Calculated properties

With DFT (r2SCAN), we obtain for monoclinic LiYO2 a CV at 50 K of 8.4 J/(mol K), a CV at 100 K of 28.4 J/(mol K), a CV at 200 K of 61.6 J/(mol K), a CV at 298 K of 78.0 J/(mol K), a CV at 600 K of 93.2 J/(mol K) and a CV at 1000 K of 97.2 J/(mol K).
Calculations on scandium tin nitride (Sc6Sn2N) in Fm-3m with PET-OMAD-S (machine-learned potential) yield a softest optical mode frequency at q = 0 (negative if unstable) of 109.6 1/cm, an αV/3 (300 K) of 11.01 ppm/°C, a macroscopic Grüneisen parameter at 300 K of 1.381, a constant-pressure heat capacity at 300 K of 207.63 J/(mol K) and a S at 298.15 K of 263.34 J/(mol K).
With DFT (r2SCAN), we obtain for YNbO4 (yttrium niobate) in I41/amd a CV at 50 K of 21.0 J/(mol K), a CV at 100 K of 58.2 J/(mol K), a CV at 200 K of 96.6 J/(mol K), a CV at 298 K of 115.2 J/(mol K), a CV at 600 K of 138.0 J/(mol K) and a CV at 1000 K of 145.2 J/(mol K).
With PBEsol+DMFT, we obtain for lanthanum cobalt palladium nitride (La4CoPdN4) in Cmmm a linear specific heat coefficient γ of 100.0 mJ/(mol K²).
With r2SCAN+rVV10, we obtain for non-crystalline 85.1TiO2·11.5Nb2O5·3.4Ta2O5 (remark: a learned potential made the glass) a S_vib(300 K) of 2.13 k_B per atom and a ZPVE of 73.7 meV per atom.
Calculations on chalcopyrite copper indium sulfide (CuInS2) with DFT (r2SCAN) yield an equilibrium volume at 300 K of 21.43 Å3/atom, a mass density at 300 K of 4.70 g/cm3, a bulk modulus K0 in the static approximation of 74 GPa, a modulus of hydrostatic compression at a temperature of 0 K of 72 GPa, a modulus of hydrostatic compression at a temperature of 300 K of 70 GPa and a constant-pressure heat capacity at 300 K of 92.4 J/(mol K). In experiments on it, the volume is 21.22 Å³/atom (diffraction), the density is 4.75 g/cm³ (chalcopyrite) and the bulk modulus is 71.1 GPa (chalcopyrite).
Calculations on Ca4AlN in Cmcm with r2SCAN+rVV10 yield a ΔE_hull of 19 meV per atom, an E_coh per atom of 3.46 eV/atom, a D(EF) of 0.36 per eV per atom, a Sommerfeld constant without mass enhancement of 5.16 mJ/(mol K²) and a ρ of 2.15 g/cm3.
With DFT (r2SCAN), we obtain for the Ba-Ga-Sn compound BaGa2Sn6 in P4/mmm a ΔE_hull of 164 meV per atom, an E_coh per atom of 3.12 eV/atom, a D(EF) of 0.45 per eV per atom, a Sommerfeld constant without mass enhancement of 9.63 mJ/(mol K²), a ρ of 6.71 g/cm3 and a spin-orbit-corrected formation energy per atom of -0.090 eV/atom.
Calculations on CoAuCuIn in P42/mmc with PBEsol+DMFT (remark: not the ground state) yield a linear specific heat coefficient γ of 9.372 mJ/(mol K²).
With PET-OMAD-S (machine-learned potential), we obtain for O8 Pb1 Si2 Sn1 in P2/m a softest optical mode frequency at q = 0 (negative if unstable) of 110.3 1/cm, an αV/3 (300 K) of 5.037 ppm/°C, a macroscopic Grüneisen parameter at 300 K of 1.139, a constant-pressure heat capacity at 300 K of 212.9 J/(mol K) and a S at 298.15 K of 196.7 J/(mol K).
With DFT (r2SCAN), we obtain for 6H-perovskite Ba3YIr2O9 a CV at 50 K of 78 J/(mol K), a CV at 100 K of 160 J/(mol K), a CV at 200 K of 260 J/(mol K), a CV at 298 K of 308 J/(mol K), a CV at 600 K of 354 J/(mol K) and a CV at 1000 K of 366 J/(mol K).
With DFT (r2SCAN), we obtain for the Sc-Mg-Au-Cd compound Sc2Mg2AuCd3 in P-4m2 a ΔE_hull of 0.0 meV per atom, an E_coh per atom of 2.67 eV/atom, a D(EF) of 0.34 per eV per atom, a Sommerfeld constant without mass enhancement of 6.40 mJ/(mol K²), a ρ of 6.95 g/cm3 and a spin-orbit-corrected formation energy per atom of -0.416 eV/atom.